Simulation summary

Compound & Space group & System & Functional & Remark & Result & measured \\
\hline
Hf3Pt12Sn & P4/mmm & - & r2SCAN meta-GGA & - & ε$_2$^inter(3 eV) 26; ε$_2$^inter(5 eV) 10 & - \\
Tl$_3$Y$_3$PaS$_8$ & R-3m & - & r2SCAN+rVV10 & - & hole effective mass along c 47 m0 & - \\
MgCd$_4$Te$_5$ & I-4m2 & F$_{Te}$ center, Wyck. 4f, x/a = 0, y/b = 0.5, z/c = 0.05 & HSE06 hybrid DFT & - & (1+/1-) thermodynamic transition level above the valence band edge 1.55 eV; (1+/1-) thermodynamic transition level below the conduction band edge 0.31 eV & - \\
AgAuIn2O4 & P-6m2 & Ag on Au's site, in equilibrium with the phases into which the crystal would decompose & r2SCAN with HSE06 band edges & Its formation energy is below zero at every Fermi level, so either the crystal takes up this defect in bulk, or a competing phase that would limit it isn't listed & defect formation energy at mid-gap -0.31 eV & - \\
Cs$_2$RbHfOF$_5$ & I4mm & - & r2SCAN meta-GGA & - & m$_e$* in the ab plane 0.51 m0; electron m* (∥ c) 0.44 m0 & - \\
EuPb & P4/mmm & - & r2SCAN meta-GGA & - & DOS at E$_F$ 0.42 per eV per atom & - \\
Ni$_5$RhTe$_{12}$ & C2/m & - & r2SCAN+rVV10 & - & ΔE$_f$ -0.27 eV per atom & - \\
AgSe$_6$Br$_2$ & P-1 & - & r2SCAN+rVV10 & - & Se–Se nearest-neighbor distance 2.36 Å; nearest-neighbour Ag–Se distance 2.61 Å; nearest-neighbour Ag–Br distance 2.65 Å & - \\
Mn$_2$CoGe & F-43m & under 8 GPa pressure & DFT (PBEsol) & - & N(E) within ~0.2 eV of E$_F$ 0.812 states/eV per atom; Fermi velocity averaged over the Fermi surface 1.268 10⁵ m/s; spin polarization ratio near the Fermi energy 97.69 %; highest spin moment of any atom 2.496 Bohr magnetons & - \\
Pb$_4$SeTe$_3$ & Cmmm & - & r2SCAN meta-GGA & - & ΔE$_f$ -0.54 eV per atom & - \\
Na$_2$WMoO$_6$ & P2$_1$/c & - & r2SCAN+U & - & unsigned on-site spin magnetic moment (Mo, w/ SOC) 1.00 Bohr magnetons & - \\
83SiO$_2$–17Al$_2$O$_3$ glass (mol%) & - & - & r2SCAN+rVV10 & a learned potential made the glass & mass per unit volume 2.37 g/cm3 & - \\
BeCu$_2$GeTe$_4$ & I-4 & - & DFT (PBEsol) & - & cell volume per atom 25.0 Å³ per atom & - \\
BaCa$_2$YPd & P4/mmm & - & r2SCAN meta-GGA & - & bare Drude plasma energy 2.27 eV; minimum Drude plasma frequency over polarization directions 1.97 eV; lowest plasmon frequency 7.74 eV; −ε′/ε″ (633 nm) 0.40; percentage of solar radiation absorbed by an opaque slab 42 %; visible light transmittance of a 10 nm film 39 % & - \\
La3Pd7Sb4 & C2/m & - & r2SCAN meta-GGA & - & number of electrons in occupied 5s states per Sb atom 1.5; centre of gravity of the occupied Sb 5s states with respect to the Fermi energy -9.79 eV; number of electrons in occupied 5p states per Sb atom 3.5; centre of gravity of the occupied Sb 5p states with respect to the Fermi energy -3.16 eV & - \\
La$_2$Pd$_3$AgSb$_4$ & P-4m2 & - & r2SCAN meta-GGA & - & mean imaginary part of the interband dielectric function from 800 to 2500 nm 27 & - \\
BiIn$_2$Se$_4$ & Imma & absolute temperature 300 K & r2SCAN+rVV10 & - & 100 × F$_{cubic}$/F$_{harmonic}$ at classical thermal displacements 26; percent of heat-carrying phonon scattering due to four-phonon processes 10; percentage of lattice thermal conductivity from wave-like tunnelling 31 & - \\
Nb$_2$PdS$_6$ & C2/m & - & HSE06+SOC & - & S$_{undoped}$(300 K) with DOS scattering 78 μV K⁻¹; S$_{undoped}$(600 K) with DOS scattering 64 μV K⁻¹; S$_{undoped}$(900 K) with DOS scattering 59 μV K⁻¹ & - \\
FeCo & R-3m & double counting: fixed, bands: pbesol, kelvin: 600 & PBEsol+DMFT at 600 K with a fixed double counting & - & share of the density of states projected onto magnetic ions at the poorer gap edge in dynamical mean-field theory (0 if there is no gap or a wide band sets it) 0.00 % & - \\
Li$_2$AgVS$_4$ & P-42m & - & r2SCAN+rVV10 & - & energy above the convex hull 37 meV/atom; cohesive energy (E$_{coh}$) 3.92 eV per atom; theoretical density 2.48 g/cm3 & - \\
KNbB2O6 & Pmn21 & - & r2SCAN meta-GGA & - & position of the hole polaron level relative to the valence band edge 2.67 eV; self-trapping energy of the hole polaron 0.954 eV & - \\
Cs2YbMgBi2 & P-4m2 & - & HSE06 hybrid DFT & - & calculated band gap 1.17 eV & - \\
Sr$_2$MnS$_3$ & Pnma & - & r2SCAN meta-GGA & - & energy separation to the next valence band of the same spin 0.00 eV & - \\
SiSe & Imma & - & r2SCAN+rVV10 & has imaginary modes; without LO-TO splitting & highest Γ-point phonon frequency 526 cm⁻¹ & - \\
ZrTeS & P2$_1$/m & - & r2SCAN+rVV10 & - & net magnetization 0.00 μB/atom & - \\
LiYbAs & Pnma & - & r2SCAN meta-GGA & - & worst-axis ρ$_{0λ}$ 403 ×10⁻¹⁶ Ω m² & - \\
C$_6$H$_{16}$N$_4$O$_6$ & P2$_1$/c & - & r2SCAN+rVV10 & - & hole mass along the b-axis 25 m0 & - \\
LaGaO3 & Imma & - & HSE06 hybrid DFT & - & calculated band gap 5.20 eV & LaGaO3 (Pnma): band gap = 4.4 eV \\
BaPdGa & P213 & (001) surface, 10.2 Å film & HSE12 & - & N(E) within ~0.2 eV of E$_F$ 0.378 states/eV per atom & - \\
BaNiZnGe$_2$ & F222 & - & HSE06 hybrid DFT & - & N(E) within ~0.4 eV of E$_F$ 0.392 states/eV per atom & - \\
Co$_2$Nb$_2$O$_7$ & C2/m & - & r2SCAN+U & - & AFM ordering temperature (T$_N$) 12 K; mean-field estimate of the ordering temperature 23 K; asymptotic Curie temperature -23 K; spin wave (SW) bandwidth W$_{SW}$ 4.8 meV; max. magnon speed 2.0 km s⁻¹; spin-wave velocity along the slowest direction 0.59 km s⁻¹ & - \\
Sr$_2$CrTaO$_6$ & Fm-3m & opposite spins on successive (001) layers & r2SCAN0 & - & calculated band gap 5.35 eV & - \\